Calculations on Cs4YNp3S8 in R-3m with r2SCAN+rVV10 yield a magnetic moment per atom of 0.8 μ_B/atom.

With r²SCAN, we obtain for ScRuGe2 in Pbam an average volume per atom of 16 A^3/atom.

Calculations on Li<sub>2</sub>In<sub>2</sub>GeS<sub>6</sub> in Cc, monoclinic with r²SCAN yield a B<sub>0</sub> of 29 GPa.

Calculations on BiNbO<sub>4</sub> (bismuth orthoniobate) in C2/c, monoclinic with r²SCAN yield a max. phonon frequency of 791 cm⁻¹, a highest LO phonon frequency at Γ of 789 cm⁻¹, a mean phonon frequency of 321 cm⁻¹, a Debye temperature Θ<sub>D</sub> based on the mean phonon frequency ⟨ω⟩ of 617 K, a maximum phonon gap width Δω<sub>max</sub> of 27 cm⁻¹ and an E<sub>ZPE</sub> of 59.8 meV per atom.

With r2SCAN shifted to the HSE06 gap with spin–orbit coupling, we obtain for Bi<sub>4</sub>SnS<sub>7</sub> in P-3m1, trigonal a theoretical absorption threshold measured from the band-gap energy of 0.26 eV, a threshold energy for direct absorption of 10 per micrometer of 1.40 eV, an α<sub>dir</sub>(589 nm) of 29 per μm and a theoretical maximum power conversion efficiency of a 0.5 μm thick solar cell from direct absorption of 13.3 %.

Calculations on Na<sub>2</sub>Ni<sub>2</sub>TeO<sub>6</sub> in C2/m, monoclinic with HSE06 yield a largest unsigned sphere-projected magnetic moment among nickel sites of 1.70 μB.

Calculations on a Sn-for-In substitution in In<sub>2</sub>S<sub>3</sub> (diindium trisulfide) in R-3c, rhombohedral (at the allowed chemical potentials that minimize its formation energy) with r2SCAN with HSE06 band edges yield a formation energy in the +1 charge state with the Fermi level at the valence band maximum of -1.27 eV and a formation energy in the 0 charge state with the Fermi level at the valence band maximum of 0.12 eV.

Calculations on LaMn<sub>2</sub>PN in Cmcm, orthorhombic with r2SCAN with spin-orbit coupling in second variation yield an orbital magnetic moment of the most magnetic atom (r2SCAN) of 0.007 μB.

With r²SCAN, we obtain for the Nb<sub>8</sub>In (210) surface in I4/mmm, tetragonal a surface energy σ of 2.1 J m⁻².

With r²SCAN, we obtain for Ba(BF<sub>4</sub>)<sub>2</sub> (barium tetrafluoroborate) in Pnn2, orthorhombic an average volume per atom of 17 A^3/atom. As measured, Ba(BF4)2 (C2/m) has a volume of 12.61 Å³/atom (200 K, diffraction).

With r²SCAN, we obtain for Pd<sub>2</sub>Au<sub>3</sub>Sn<sub>2</sub> in C2/m, monoclinic a CIELAB lightness L* of 83, a color coordinate a* of -3, a color parameter b* of 9 and a CIELAB chroma C* of 10.

With r²SCAN, we obtain for BaHf(BO<sub>3</sub>)<sub>2</sub> in R-3c, rhombohedral a max. phonon frequency of 1405 cm⁻¹, a highest LO phonon frequency at Γ of 1405 cm⁻¹, a mean phonon frequency of 496 cm⁻¹, a Debye temperature Θ<sub>D</sub> based on the mean phonon frequency ⟨ω⟩ of 952 K, a maximum phonon gap width Δω<sub>max</sub> of 234 cm⁻¹ and an E<sub>ZPE</sub> of 92.3 meV per atom.